First-principles data

the rubidium bismuth oxide RbBiO₃ (No. 62) was studied in DFT (r2SCAN), where its volume equals 17.6 A^3/atom. K₄PtP₂S₈ (No. 2) was studied in B3LYP, where its volume equals 29.3 A^3/atom. TaNb₃As₂P₂ (No. 8) (under biaxial strain of -3.6% in the (001) plane) was studied in DFT (r2SCAN), where its volume equals 16.0 A^3/atom. Within DFT (r2SCAN), Sr12Au6N (R-3) is found to have a volume of 35.3 A^3/atom. Within DFT (r2SCAN), the Sc-Ag-Sn compound Sc₂AgSn (No. 123) is found to have a volume of 21.2 A^3/atom. Within DFT (r2SCAN), La₃BC₃ (No. 63) is found to have a volume of 18.5 A^3/atom. the Ti-Ni-Pt-Al compound Ti₂NiPtAl₁₀ (No. 139) was studied in HSEsol, where its volume equals 15.5 A^3/atom. Within DFT (r2SCAN), Ba2NiWO6 (Fm-3m) is found to have a volume of 13.1 A^3/atom. Measurements on Ba2NiWO6 (Fm-3m) find a volume of 13.11 Å³/atom (diffraction). the V-Cr-Ir compound VCr₂Ir₃ (No. 65) was studied in DFT (r2SCAN), where its volume equals 13.6 A^3/atom. WC-type VN was studied in DFT (r2SCAN), where its volume equals 8.5 A^3/atom. As measured, VN (Fm-3m) has a volume of 8.77 Å³/atom (diffraction). Within WC, the yttrium gallium antimonide Y₂GaSb₄ (No. 115) is found to have a volume of 26.1 A^3/atom. Within WC, zinc-blende BeO (under biaxial strain of -3% in the (001) plane) is found to have a volume of 6.7 A^3/atom. Measurements on unstrained BeO (P63mc) find a volume of 6.90 Å³/atom (diffraction). Within DFT (r2SCAN), Ti₃GeC (No. 63) is found to have a volume of 13.8 A^3/atom. Within PET-OMat-S (machine-learned potential), the cobalt palladium hafnium silicide CoPdHf₃Si₄ (No. 8) is found to have a volume of 15.8 A^3/atom. Within DFT (r2SCAN), a random substitutional alloy of Cu₂Zn₀.₅Mg₀.₅SiSe₄ (No. 31) is found to have a volume of 21.6 A^3/atom. Within DFT (r2SCAN), the gold scandium sulfide AuScS₂ (No. 166) is found to have a volume of 22.8 A^3/atom. Within DFT (r2SCAN), CaSiAs₂ (No. 122) is found to have a volume of 24.1 A^3/atom. Within AM05, 1T-PdSe₂ is found to have a volume of 19.8 A^3/atom. Experiment gives PdSe2 (Pbca) a volume of 21.20 Å³/atom (diffraction). Ba₂Ag₅LaSe₅S (No. 8) was studied in PET-OMat-S (machine-learned potential), where its volume equals 26.7 A^3/atom. C₁₂H₁₀N₂S₆ (No. 2) was studied in r2SCAN+rVV10, where its volume equals 12.7 A^3/atom. orthorhombic perovskite CaIrO₃ was studied in DFT (r2SCAN), where its volume equals 11.4 A^3/atom. In the lab, CaIrO3 (Cmcm) shows a volume of 11.31 Å³/atom (293 K, diffraction). Ga₂AlN₂P (No. 44) (under biaxial strain of +2.4% in the (001) plane) was studied in DFT (r2SCAN), where its volume equals 14.0 A^3/atom. Within DFT (r2SCAN), the Fe-Sn compound Fe₁₃Sn₃ (No. 221) is found to have a volume of 13.3 A^3/atom. Within AM05, the calcium magnesium nitride Ca₂MgN₂ (No. 12) (under biaxial strain of -1% in the (001) plane) is found to have a volume of 16.9 A^3/atom. the Pd-Cu compound Pd₇Cu (No. 69) was studied in hybrid DFT (HSE06), where its volume equals 14.6 A^3/atom. Within BLYP, zinc-blende CdSe (F-43m) is found to have a volume of 31.6 A^3/atom. As measured, CdSe (P63mc) has a volume of 28.05 Å³/atom (diffraction). C₃₀H₂₄Cl₂N₈O₂ (No. 2) was studied in r2SCAN+rVV10, where its volume equals 10.1 A^3/atom. Ga4C3 (R-3m) was studied in DFT-PBEsol, where its volume equals 12.3 A^3/atom. BiPS4 (Ibca) was studied in vdW-DF3-opt2, where its volume equals 23.5 A^3/atom. Experimentally, it has a volume of 24.13 Å³/atom (diffraction). the Ta-V-W compound Ta₁₄VW (No. 65) was studied in DFT (r2SCAN), where its volume equals 17.7 A^3/atom. the Nb-W compound NbW (No. 227) was studied in r2SCAN+D3(BJ), where its volume equals 16.5 A^3/atom. Within DFT (r2SCAN), the Y-Ni-Zn-Al compound Y₃NiZn₂Al₃ (No. 189) ([0001] axis strained uniaxially by -1%) is found to have a volume of 19.5 A^3/atom.